DFT results

## Ga4Te3Se (space group P3m1), +1.5% shear strain between [0001] and [11-20]
r2SCAN+D3(BJ) results
lowest ω_opt(Γ) (< 0 if imaginary): 16.34 cm-1

## non-crystalline SiBSrOx (Si:B:Sr = 56:24:20)
r2SCAN+rVV10 results
remark: a learned potential made the glass
volumetric mass density: 2.742 g cm⁻³
Young modulus: 55.072 GPa
average cation coordination number: 4.351
average distance between bonded atoms: 1.887 angstrom
ΔE_f: -2.961 eV per atom

## L10 PdCo
r²SCAN results
free-carrier plasma energy without interband screening: 6.92 eV
minimum unscreened ħω_p over polarizations: 6.63 eV
localised surface plasmon Q factor (−ε_1/ε_2) for 633 nm light: 0.63
α_s (opaque sample): 30 %
T_vis of a 10 nm film: 21 %
spectral width of the indefinite-permittivity range: 0.00 eV

## Nb2Ti3Sr4O15 (space group R-3m)
r²SCAN results
ratio of bulk to shear moduli (K/G): 1.67
v_l: 8.32 km s⁻¹
transverse wave speed c_T: 4.80 km s⁻¹
v_m: 5.33 km s⁻¹
Debye temperature: 682 K
glass limit of κ_lat: 1.8 W/m-K

## Zn2P2S6 (space group C2/m)
PBEsol results
theoretical band gap: 1.98 eV
measured: optical gap = 3.3 eV (taking the gap as direct, at room temperature, from a Tauc plot of absorption, on a single crystal)

## Ga2Cu2Se3S (space group C2), H_i center, in the growth that favours it most
r2SCAN with HSE06 band edges results
formation energy E_f of the defect with charge +1 for a Fermi level at the top of the valence band: 1.10 eV
formation energy E_f of the defect with charge -1 for a Fermi level at the top of the valence band: 3.14 eV

## TiTl2NaBr6 (space group P-1)
r2SCAN+U+rVV10 results
formation energy from the elements: -1.31 eV per atom

## BeZn3S4 (space group I-42m), Al_Be center, in the growth that favours it most
r2SCAN with HSE06 band edges results
remark: further charges may be stable
formation energy E_f of the defect with charge +1 for a Fermi level at the top of the valence band: -2.10 eV
formation energy E_f of the defect with charge -1 for a Fermi level at the top of the valence band: 5.25 eV

## SnFeLa2O6 (space group R-3)
r2SCAN+U results
energy offset ΔE to the next same-spin valence band: 0.90 eV

## TaFeO4 (space group C2/m)
r2SCAN+U and HSE06 results
maximum polar LO phonon wavenumber: 1013 cm-1

## Rh3Ac4 (space group C2/m)
r²SCAN results
imaginary part of the interband dielectric function at 3 eV: 16
imaginary part of the interband dielectric function at 5 eV: 4.5

## Ba11Zr5Sb6O33 (space group R3m)
r²SCAN results
theoretical Kane energy E_P of the lowest direct interband transition: 0.05 eV

## WYN3 (space group C2/c)
r²SCAN results
formation energy from the elements: -1.21 eV per atom

## Ca2Rh5SnSi2 (space group P4/mbm)
r²SCAN results
density of states at the Fermi level with spin-orbit coupling: 0.22 per eV per atom

## C0.967Sn0.033 (space group Fd-3m), statistically disordered mixed crystal
r²SCAN results
E_mix: 398.6 meV atom⁻¹
Ω (regular solution model): 12.371 eV per shared site
ρ_calc: 4.16 g cm⁻³
excess volume over the linear Vegard interpolation between end members: 1.5 %

## Dy2KCl7 (space group P21/c)
r2SCAN and r2SCAN+rVV10 results
ε_s: 7.0

## non-crystalline In-Sn-Zn-O (cation ratio In:Sn:Zn = 39:39:22)
r2SCAN+rVV10 results
remark: a learned potential made the glass
minimum thermal conductivity at 300 K (Cahill-Pohl model): 0.94 W/m-K
Cahill–Pohl κ_min in the high-temperature limit: 1.1 W/m-K
P-wave velocity V_P: 5.18 km s⁻¹
shear wave speed: 2.60 km s⁻¹

## Cu5Ir3 (space group P4132)
r²SCAN results
formation energy from the elements: 0.02 eV per atom

## SnAuMg2 (space group P4/mmm)
r²SCAN results
plasma frequency ω_p: 9.03 eV
RMS Fermi velocity: 14.2 ×10⁵ m/s
resistivity–mean free path product (ρλ): 8.89 ×10⁻¹⁶ Ω m²
minimum unscreened plasma frequency: 7.97 eV
ω_p,max: 9.51 eV
product of resistivity and electron mean free path along the most favourable axis: 8.14 ×10⁻¹⁶ Ω m²

## AuAg2Ba8N (space group P2/m)
r²SCAN results
plasma frequency ω_p: 1.60 eV
RMS Fermi velocity: 2.42 ×10⁵ m/s
resistivity–mean free path product (ρλ): 50.2 ×10⁻¹⁶ Ω m²
minimum unscreened plasma frequency: 1.47 eV
ω_p,max: 1.78 eV
product of resistivity and electron mean free path along the most favourable axis: 42.0 ×10⁻¹⁶ Ω m²

## delafossite AgAlO2 (space group R-3m)
G0W0+BSE results
E_B of the lowest-lying direct exciton: 0.418 eV
BSE refractive index at 589 nm: 2.336

## monazite-type LaAsO4 (space group P21/c), at 600 K
r²SCAN results
median heat-carrier MFP: 5.7 nm
median group velocity of heat-carrying phonons: 2.4 km s⁻¹
median lifetime of heat-carrying phonons: 2.2 ps

## GaZn2AgSe4 (space group Pm), positive charge carriers (holes)
r2SCAN with spin–orbit coupling results
remark: The undoped crystal's own electrons and holes change the coefficient by 10 μV/K or more up to 10¹⁹ per cm³ at 300 K, up to 10²⁰ at 600 K and up to 10²⁰ at 900 K, and the second set's often at heavier doping and lower temperature too. Those values, of which some even have their sign reversed, hang on the gap, and on giving electrons and holes the same relaxation time. r2SCAN usually makes a gap too narrow. HSE06 gives these bands a gap of 0.53 eV
largest ratio of power factor to scattering time at 300 K: 5.0 ×10¹⁰ W/(m K² s)
largest ratio of power factor to scattering time at 600 K: 13 ×10¹⁰ W/(m K² s)
largest ratio of power factor to scattering time at 900 K: 21 ×10¹⁰ W/(m K² s)

## BiInSe2 (space group R3m)
r2SCAN+rVV10 results
Bi-site V_zz: 1.73 ×10²¹ V/m²
(V_xx − V_yy)/V_zz at the Bi site: 0.00
size of the Bi NMR quadrupolar coupling C_Q: 17.7 MHz
highest Bi NQR frequency: 2.94 MHz
In-site V_zz: -3.52 ×10²¹ V/m²
(V_xx − V_yy)/V_zz at the In site: 0.00